Computed values

Measurements on As2O3 (P21/c) find a formation enthalpy of -312.8 kcal/mol for As4O6 (monoclinic, 298 K).
Q: What does r2SCAN+rVV10 give for claudetite II (As2O3) (P21/c)?
A: The formation energy is -1.29 eV per atom.

Task: estimate the r2SCAN+rVV10 result for Ba2RuPo6 (Fm-3m).
Answer: density 8.92 g/cm³, cohesive energy 3.52 eV/atom and states at Fermi level 0.583 per eV per atom

In experiments on unstrained CdSe (P63mc), the volume is 28.05 Å³/atom (diffraction).
Q: What does RPBE give for sphalerite-type cadmium selenide (+0.5% (001) biaxial strain)?
A: The volume is 31.2 Å³ per atom.

Task: estimate the GGA-PBE result for rock-salt MgS (Fm-3m) (+3% uniaxial strain along [110]).
Answer: energy relative to the unstrained cell 5.957 meV/atom and uniaxial stress, positive in tension 3.526 GPa

Q: What does MACE-MPA-0 (machine-learned potential) give for HfSiC2 (R3m, rhombohedral) (under biaxial strain of +1% in the (0001) plane, other dimensions fixed)?
A: The energy relative to the unstrained cell is 2.506 meV/atom and the mean in-plane stress, positive in tension is 2.875 GPa.

Q: What does r²SCAN give for Co2NiBe2B (P-3m1, trigonal)?
A: The volume is 8.1 Å³ per atom.

Q: What does r2SCAN+rVV10 give for cesium tetrafluoromanganate(II) (I4/mmm, tetragonal)?
A: The density is 4.90 g/cm³, the energy above competing phases is -13 meV/atom and the cohesive energy is 4.25 eV/atom.

Task: estimate the PET-MAD-S 1.6 (machine-learned potential) result for Ru2RhPt (P4mm) (remark: without LO-TO splitting).
Answer: highest zone-center phonon frequency 216 cm⁻¹

Task: estimate the GGA-PBEsol result for Hf2NbC2N (P3m1, trigonal) (lattice parameters set to Hf2ZrC2N values).
Answer: resistivity times mean free path, ρλ (along c) 21.43 10⁻¹⁶ Ω m²

Task: estimate the RPBE result for ZrSi2O6 (C2, monoclinic) (uniaxially strained by -2% along [100]) (remark: doubtful).
Answer: mean electron effective mass 3.88 electron masses

Q: What does r²SCAN give for RbKTbNbO5 (P4/nmm, tetragonal) (remark: 4f moments left out)?
A: The net magnetic moment is 0.00 μB per atom.

Q: What does linear response in PBEsol give for OsO2 (Pa-3)?
A: The electron-phonon coupling λ is 0.31.

Q: What does HSE give for Li4Ba3As4 (Immm, orthorhombic)?
A: The calculated least direct gap is 0.66 eV, the density is 4.62 g/cm³ and the energy above competing phases is -4 meV/atom.

Task: estimate the r²SCAN result for NaLaZr2O6 (Imm2, orthorhombic).
Answer: density 5.41 g/cm³, energy above competing phases 42 meV/atom and cohesive energy 6.80 eV/atom

Task: estimate the r²SCAN result for InBNP (P3m1, trigonal).
Answer: formation energy -0.26 eV per atom

Task: estimate the r2SCAN+rVV10 result for NaAs2F7 (Pmmn, orthorhombic).
Answer: volume 13.7 Å³ per atom

Task: estimate the GW (G0W0@PBE) result for half-Heusler hafnium nickel tin (F-43m, cubic).
Answer: calculated smallest direct gap 1.869 eV

Q: What does r2SCAN+U+rVV10 give for Rb2WI2Br4 (I4/mmm, tetragonal)?
A: The largest atomic moment is 1.39 μB, the magnetisation is 0.00 T and the lead of parallel spins over the best other order is -7 meV per magnetic atom.

Q: What does PBE+D3(BJ) give for a two-dimensional crystal of tungsten disulphide (bilayer, parallel stacking, S over S)?
A: The lattice constant a is 3.157 Å, the mean distance to the nearest neighbour is 2.409 Å, the height between the outermost atoms is 9.823 Å and the spacing of the two layers' centres is 6.671 Å.

Task: estimate the r²SCAN result for double perovskite K2NaAlH6 (gap: HSE06, wavelength: 589, thickness: 500).
Answer: calculated Kane energy of the transition across the least direct gap 0.00 eV

Experiment gives LaSiBO5 (P31) a volume of 11.33 Å³/atom (diffraction).
Q: What does r²SCAN give for LaSiBO5 stillwellite (P31, trigonal)?
A: The volume is 11.5 Å³ per atom.

Q: What does GGA-PBEsol give for L10 AuCu?
A: The lowest optical phonon at the zone centre (negative if imaginary) is 159.5 cm⁻¹.

Task: estimate the GGA-PBEsol result for zinc-blende Si0.5Ge0.5.
Answer: lattice constant a 5.539 Å, density 3.936 g/cm³, mean distance to the nearest neighbour 2.398 Å and mean distance from Si to its 4 nearest neighbours 2.398 Å

Task: estimate the PET-MAD-S 1.6+D3(BJ) (machine-learned potential) result for ScGaZnO4 (R3m, rhombohedral) (lattice parameters set to InGaZnO4 values).
Answer: lowest optical phonon at the zone centre (negative if imaginary) 104.0 cm⁻¹